| Crystal | Symmetry | System | Theory | Remark | Result | expt. |
|---|---|---|---|---|---|---|
| hexagonal LaIr3Zn2 | P6/mmm | - | DFT-HSE06 | - | mean atomic volume 17.4 Å^3/atom | - |
| columbite CoNb2O6 | - | - | r2SCAN+U | - | ΔEf -2.66 eV atom⁻¹ | - |
| trigonal ScNbCN | P-3m1 | 4/4 superlattice | DFT-r2SCAN | - | ΔEf -1.28 eV atom⁻¹ | - |
| junction between InAs1−xPx (x = 0.1875) and InAs, strained to GaSb (001) | - | - | HSE06 + SOC | - | Ec(second layer) - Ec(first layer) -0.090 eV; Ev(first layer) - Ev(second layer) -0.041 eV; calculated band gap of the first layer 0.393 eV; calculated band gap of the second layer 0.263 eV | - |
| rhombohedral Mn | R-3m | ε_biax = -1% in the (0001) plane | PBEsol+DMFT | - | largest long-lived d-shell local moment in the paramagnetic state 0.477 μB; largest instantaneous d-shell magnetic moment 2.066 μB; quasiparticle mass renormalisation 1.575 | - |
| monoclinic ScNbO4 | P2/c | - | DFT-r2SCAN | - | average surface energy γ_avg of the Wulff particle 0.84 J/m²; percentage area of the main crystallographic form in the equilibrium habit 64 %; flatness of the Wulff polyhedron 1.13; degree of elongation of the equilibrium particle shape 1.41; Wulff shape sphericity Ψ 0.85; ΔEf (5 nm particle) -3.257 eV atom⁻¹ | - |
| Ag3Rh(PO4)2 | C2/m | electrons | HSE06 + SOC | - | S at carrier concentration 1e+18 cm⁻³ and T = 900 K -646 uV/K; S at carrier concentration 1e+19 cm⁻³ and T = 900 K -450 uV/K; S at carrier concentration 1e+20 cm⁻³ and T = 900 K -270 uV/K; S at carrier concentration 1e+21 cm⁻³ and T = 900 K -138 uV/K | - |
| rhombohedral Bi2CrSbS6 | R-3m | - | r2SCAN+rVV10 | the magnetic order is undecided | magnetic moment 0.28 Bohr magnetons per atom | - |
| cubic Mg3CdS4 | P-43m | at T = 300 K | DFT-r2SCAN | - | Λ_median of heat-carrying phonons 95 nm; median speed of heat-carrying phonons 2.9 km/s; median lifetime of heat-carrying phonons 37 ps | - |
| orthorhombic SO2 | Aea2 | - | DFT (LDA) | - | mean atomic volume 13.3 Å^3/atom | volume 18.45 Å³/atom (143 K, diffraction) |
| orthorhombic Mo5Pt | Cmmm | - | DFT-PBEsol | - | lowest zone-centre optic mode frequency (negative when imaginary) 64.50 cm⁻¹ | - |
| tetragonal NbF4 | I4/mmm | - | r2SCAN+rVV10 | - | dν/dP of the highest-wavenumber mode 0.3 cm-1/GPa; Grueneisen coefficient of the highest-lying vibrational mode 0.02; smallest Gruneisen parameter of phonon modes at 50 cm-1 and above -0.07; bulk modulus 36 GPa | - |
| tetragonal InAlSb2 | P-4m2 | Sb self-interstitial (Sb_i) | r2SCAN+rVV10 with HSE06 band edges | further charges may be stable | charge-state transition level (3+/1+) referenced to the VBM 0.01 eV; charge-state transition level (3+/1+) under the CBM 1.25 eV; charge-state transition level (1+/0) referenced to the VBM 0.47 eV; donor ionization energy (1+/0) 0.79 eV; acceptor ionization energy (0/1−) 0.66 eV; charge-state transition level (0/1−) under the CBM 0.60 eV | - |
| tetragonal CuGaAl4 | I41/amd | - | DFT-r2SCAN | - | average interband dielectric loss factor ε″ over the 800–2500 nm band 20 | - |
| B4P3As | P3m1 | - | GFN1-xTB (tight binding) | - | transverse sound velocity vt of the polycrystalline aggregate 6.170 km/s; elastic Debye temperature θD 877.0 K | - |
| reidite (ZrSiO4) | - | Si self-interstitial (Si_i), at the allowed chemical potentials that minimize its formation energy | r2SCAN with HSE06 band edges | further charges may be stable | formation energy with the Fermi level at midgap 2.27 eV | - |
| trigonal Cd4Zn4S7Se | P3m1 | - | DFT-PBEsol | - | calculated Eg^dir 0.692 eV | - |
| Ca3Ga3Si2 | Cmcm | - | DFT-r2SCAN | - | EFG tensor eigenvalue Vzz for Si -1.96 ×10²¹ V/m²; η of the EFG at Si 0.48 | - |
| cubic AlV4S8 | F-43m | - | revPBE+D3 | - | spin magnetic moment of V 0.58 μB | - |
| orthorhombic In2SiF6 | Fmmm | (001) surface, top layer In, then 2 F | r2SCAN+rVV10 | - | work of cleavage 15.4 meV/Å²; half the trace of the surface stress tensor (tensile positive) 0.0 N/m | - |
| monoclinic LaHgHfBi3 | P21/m | - | r2SCAN+D3(BJ) | - | mean atomic volume 28.8 Å^3/atom | - |
| Mg16Al12P | R3m | - | DFT-r2SCAN | - | partial DOS of Al 3p states at EF per eV and Al atom 0.33; partial DOS of P 3p states at EF per eV and P atom 0.59 | - |
| cubic TaVMn2 | Fm-3m | double counting: fixed, bands: r2scan, kelvin: 600 | r2SCAN+DMFT at 600 K with a fixed double counting | - | share of the density of states projected onto magnetic ions at the poorer gap edge in dynamical mean-field theory (0 if there is no gap or a wide band sets it) 0.00 % | - |
| rhombohedral Y2AgAl3 | R-3m | - | r2SCAN, from the Fermi surface | - | mean plasma energy ħω_p 4.57 eV | - |
| orthorhombic HoCo2In | Pmma | - | DFT-r2SCAN | - | ΔEf -0.31 eV atom⁻¹ | - |
| MgZn6S6Se | R3m | +2% biaxial strain in the (0001) plane | PBEsol+D3 | - | calculated band gap 1.74 eV | - |
| orthorhombic Cu3Au8Zn2 | Cmmm | - | DFT-r2SCAN | - | electronic DOS at the Fermi energy 0.25 per eV per atom | - |
| YLiSe2 | P-3m1 | - | DFT-PBEsol | - | volumetric mass density 4.694 g/cc; average nearest-neighbor distance 2.813 Å; unit cell dimension a 3.956 Å; c-axis lattice parameter 6.625 Å; avg. NN distance at the Li site (6 neighbors) 2.806 Å | - |
| Cu7Si | Fm-3m | neutral Cu vacancy (next to 12 Cu), 32-atom cell | DFT-r2SCAN | - | density of states within about 0.4 eV of the Fermi energy 0.257 states/eV per atom | - |
| trigonal LiPuSnCl6 | P-31c | - | DFT-HSE06 | - | calculated Eg^dir 3.31 eV | - |
| cubic MgLaAgIn | F-43m | (110) surface, 5.1 Å thick layer | DFT-r2SCAN | - | work function φ 3.27 eV | - |
| trigonal NiGeTeO6 | P-31c | - | r2SCAN+U shifted to the HSE06 gap | - | no(589 nm) 2.00; nc(589 nm) 1.93 | - |